Compound	Space group	System	Method	Result	measured
Zr3FeN	Cmcm	-	r²SCAN	unit-cell edge length a 3.265 angstrom; unit-cell edge length b 11.24 angstrom; unit-cell parameter c 8.751 angstrom; ρ_calc 7.107 g/cc; mean NN distance 2.355 angstrom; shortest interatomic distance d_min 2.291 angstrom	-
MAX-phase Ta2GaC	-	under 4 GPa pressure	r²SCAN	unit-cell edge length a 3.087 angstrom; unit-cell parameter c 13.51 angstrom; ρ_calc 13.21 g/cc; mean NN distance 2.324 angstrom; smallest first-neighbour distance of tantalum 2.170 angstrom; largest Ta–ligand distance in the first coordination shell 2.170 angstrom	Ta2GaC (MAX phase, P63/mmc) at ambient pressure: a = 3.1, c = 13.57 Å; Ta2GaC (P63/mmc) at ambient pressure: density = 13.05 g/cm³ (theoretical density from lattice parameters)
In6Ga	C2/m, #12	-	GGA-PBEsol	unit-cell edge length a 9.978 angstrom; unit-cell edge length b 4.896 angstrom; unit-cell parameter c 7.076 angstrom	-
CoSn2	I4/mcm	-	GGA-PBEsol	unit-cell edge length a 6.280 angstrom; unit-cell parameter c 5.398 angstrom; ρ_calc 9.248 g/cc; mean NN distance 2.701 angstrom; average distance from Sn to its 15 nearest neighbors 3.121 angstrom	a = 6.362 Å (295 K, X-ray diffraction)
Co2ZrSi2	I4/mmm, #139	In substitutional on Si (InSi), 1 out of 10	r²SCAN	unit-cell edge length a 3.757 angstrom; unit-cell parameter c 9.725 angstrom; ⟨d⟩ from the doped site to its 5 NNs 2.448 angstrom; relative change in volume per atom 3.355 %	-
Hf3IrAu2Al3	P-62m, #189	under 4 GPa pressure	r²SCAN	unit-cell edge length a 6.641 angstrom; unit-cell parameter c 4.067 angstrom; ρ_calc 12.86 g/cc; mean NN distance 2.630 angstrom; smallest first-neighbour distance of gold 2.578 angstrom; largest Au–ligand distance in the first coordination shell 2.856 angstrom	-
Ba2MnTeO6	P4/mmm, #123	-	r²SCAN	unit-cell edge length a 4.064 angstrom; unit-cell parameter c 8.403 angstrom; ρ_calc 6.619 g/cc; mean NN distance 2.167 angstrom	-
wurtz-kesterite Li2ZnSnS4	-	-	HSE	unit-cell edge length a 6.398 angstrom; unit-cell edge length b 6.749 angstrom; unit-cell parameter c 10.22 angstrom; angle between the a and c axes of the conventional cell 128.7 degrees	-
Na2TlAs	P21/m	-	r²SCAN	unit-cell edge length a 6.372 angstrom; unit-cell edge length b 4.498 angstrom; unit-cell parameter c 7.900 angstrom	-
ZrSeS	P3m1, #156	-	vdW-DF-cx	unit-cell edge length a 3.689 angstrom; unit-cell parameter c 5.947 angstrom	-
Zr4PtGa	I422, #97	-	r²SCAN	unit-cell edge length a 6.710 angstrom; unit-cell parameter c 5.403 angstrom; ρ_calc 8.597 g/cc; mean NN distance 2.813 angstrom	-
GdRh	Pm-3m, #221	-	r²SCAN	unit-cell edge length a 3.447 angstrom	a = 3.44 Å (CsCl type)
wurtzite ZnSe	P6_3mc, #186	+2% (11-20) biaxial strain	r²SCAN	unit-cell edge length a 4.044 angstrom; unit-cell parameter c 6.705 angstrom; ρ_calc 5.138 g/cc; mean NN distance 2.466 angstrom; smallest first-neighbour distance of selenium 2.466 angstrom; largest Se–ligand distance in the first coordination shell 2.490 angstrom	unstrained ZnSe (hexagonal, P63mc): a = 4, c = 6.54 Å; unstrained ZnSe (wurtzite, P63mc): density = 5.282 g/cm³ (X-ray density)
ZrNi8Zn3	P3m1, #156	Cd substitutional on Zn (CdZn) (next to 12 Ni, 1 Zn and 3 Zr), 1 out of 9	r²SCAN	unit-cell edge length a 4.721 angstrom; unit-cell parameter c 7.674 angstrom; ⟨d⟩ from the doped site to its 16 NNs 2.841 angstrom; relative change in volume per atom 1.026 %	-
Co2Ag2Cu	R3m, #160	-	r²SCAN	unit-cell edge length a 2.672 angstrom; unit-cell parameter c 33.55 angstrom; ρ_calc 9.538 g/cc; mean NN distance 2.611 angstrom; shortest interatomic distance d_min 2.519 angstrom	-
orthorhombic LaRhO3	-	-	vdW-DF3-opt2	unit-cell edge length a 5.802 angstrom; unit-cell edge length b 7.879 angstrom; unit-cell parameter c 5.467 angstrom	a = 5.7, b = 7.897, c = 5.524 Å (294 K, diffraction, on the paper's own axes)
Cu2ZnSiSSe3	Cm, #8	+1.6% (001) biaxial strain	HSE	unit-cell edge length a 7.823 angstrom; unit-cell edge length b 7.891 angstrom; unit-cell parameter c 6.660 angstrom; ρ_calc 4.860 g/cc; mean NN distance 2.282 angstrom; smallest first-neighbour distance of selenium 2.299 angstrom	-
Ca4PrO(BO3)3	Cm, #8	-	r²SCAN+D4	unit-cell edge length a 8.118 angstrom; unit-cell edge length b 15.957 angstrom; unit-cell parameter c 3.608 angstrom; lattice angle β 101.38 degrees	a = 8.135, b = 16.067, c = 3.602 Å (295 K, powder XRD, on the paper's own axes)
Cs2Cd3Te4	Ibam, #72	-	r²SCAN	unit-cell edge length a 6.801 angstrom; unit-cell parameter c 15.725 angstrom	a = 6.667, b = 13.01, c = 15.39 Å (diffraction, on the paper's own axes)
WPd4Au	Pmmm, #47	-	r²SCAN	unit-cell edge length a 2.781 angstrom; unit-cell edge length b 3.989 angstrom; unit-cell parameter c 8.275 angstrom; ρ_calc 14.59 g/cc; mean NN distance 2.670 angstrom; shortest interatomic distance d_min 2.642 angstrom	-
CaCl2-type CaBr2	-	-	PBE0	unit-cell edge length a 6.642 angstrom; unit-cell edge length b 6.953 angstrom; unit-cell parameter c 4.373 angstrom	a = 6.584, b = 6.871, c = 4.342 Å (diffraction, on the paper's own axes)